{"formula": "orthorhombic PdIrGe2", "sg": "Pmn21", "xc": "r2SCAN", "formation energy [eV atom⁻¹]": -0.41}
{"formula": "Rh5AgGa4", "sg": "P4/mmm", "xc": "r2SCAN", "formation energy [eV atom⁻¹]": -0.58}
{"formula": "monoclinic ZnNiLa", "sg": "C2/m", "xc": "r2SCAN", "formation energy [eV atom⁻¹]": -0.36}
{"formula": "trigonal Zn5Hg3S6Se2", "sg": "P3m1", "xc": "r2SCAN", "formation energy [eV atom⁻¹]": -0.63}
{"formula": "wurtzite-derived Zn2PN3", "xc": "HSEsol", "formation energy [eV atom⁻¹]": -0.58}
{"formula": "orthorhombic Nb2Bi2SrO9", "sg": "Cmc21", "xc": "r2SCAN", "formation energy [eV atom⁻¹]": -2.50}
{"formula": "rhombohedral Mn2AuLa", "sg": "R3m", "xc": "PBEsol", "remark": "not the ground state", "formation energy [eV atom⁻¹]": 0.18}
{"formula": "C46H44N6O2", "sg": "P-1", "xc": "rVV10", "formation energy [eV atom⁻¹]": -0.10}
{"formula": "tetragonal Al3Rh4Ti", "sg": "P4/mmm", "xc": "r2SCAN", "formation energy [eV atom⁻¹]": -1.11}
{"formula": "rhombohedral V2Se3", "sg": "R-3", "xc": "PBEsol", "formation energy [eV atom⁻¹]": -0.72}
{"formula": "orthorhombic CuIrO4", "sg": "Cmmm", "xc": "LDA", "remark": "doubtful: it includes the strain energy of another functional's geometry", "formation energy [eV atom⁻¹]": -1.08}
{"formula": "orthorhombic Ir5RhTi2", "sg": "Pbam", "xc": "r2SCAN", "formation energy [eV atom⁻¹]": -0.77}
{"formula": "tetragonal ZrBa2S4", "sg": "I4/mmm", "xc": "HSE06", "formation energy [eV atom⁻¹]": -2.12}
{"formula": "NaLi2UCl6", "sg": "R3", "xc": "r2SCAN+U", "formation energy [eV atom⁻¹]": -2.12}
{"formula": "Chevrel phase Mo6HoS8", "xc": "r2SCAN", "formation energy [eV atom⁻¹]": -1.06}
{"formula": "hexagonal Co6LuGe6", "sg": "P6/mmm", "xc": "r2SCAN", "formation energy [eV atom⁻¹]": -0.20}
{"formula": "tetragonal SnZn2Y", "sg": "P4/mmm", "xc": "r2SCAN", "formation energy [eV atom⁻¹]": -0.41}
{"formula": "monoclinic PtPdSe4", "sg": "P21/c", "case": "m/n superlattice, m = 1, n = 1", "xc": "PBEsol", "formation energy [eV atom⁻¹]": -0.27}
{"formula": "MnSc2SnO6", "sg": "R3", "xc": "r2SCAN+U", "formation energy [eV atom⁻¹]": -2.93}
{"formula": "rhombohedral H2TaNbO6", "sg": "R3", "xc": "PBEsol", "formation energy [eV atom⁻¹]": -2.03}
{"formula": "orthorhombic CeSb2", "sg": "Cmce", "xc": "r2SCAN+rVV10", "formation energy [eV atom⁻¹]": -0.95}
{"formula": "ZnZrNb2O8", "sg": "C2/c", "xc": "HSE06", "formation energy [eV atom⁻¹]": -2.77}
{"formula": "HgTe", "sg": "F-43m", "experiment": "formation enthalpy -32.2 kJ/mol (cubic, 298 K)", "xc": "HSE06+D3", "formation energy [eV atom⁻¹]": -0.20}
{"formula": "BeHgCdTe3", "sg": "Imm2", "xc": "LDA", "remark": "doubtful: it includes the strain energy of another functional's geometry", "formation energy [eV atom⁻¹]": -0.23}
{"formula": "CdGexSi1−xP2 (x = 0.5)", "sg": "I-42d", "case": "random mixed crystal", "xc": "r2SCAN", "formation energy [eV atom⁻¹]": -0.23}
{"formula": "bytízite (Cu3SbSe3)", "experiment": "formation enthalpy -164 kJ/mol (at 298 K, by electromotive force measurements)", "xc": "r2SCAN0", "formation energy [eV atom⁻¹]": -0.32}
{"formula": "monoclinic Zn3AgSr3", "sg": "C2/m", "xc": "r2SCAN", "formation energy [eV atom⁻¹]": -0.22}
{"formula": "Ba2BeAs2", "sg": "Cmc21", "xc": "WC", "remark": "doubtful: it includes the strain energy of another functional's geometry", "formation energy [eV atom⁻¹]": -0.84}
{"formula": "2H-TaLiSe2", "xc": "HSE06", "formation energy [eV atom⁻¹]": -1.17}
{"formula": "hexagonal Ti4CAs3", "sg": "P63/mmc", "xc": "r2SCAN", "formation energy [eV atom⁻¹]": -0.96}
{"formula": "rhombohedral AuAg3O2", "sg": "R-3m", "xc": "HSE06", "formation energy [eV atom⁻¹]": -0.09}
{"formula": "tetragonal RuNiTa2", "sg": "I4/mmm", "xc": "r2SCAN", "formation energy [eV atom⁻¹]": -0.25}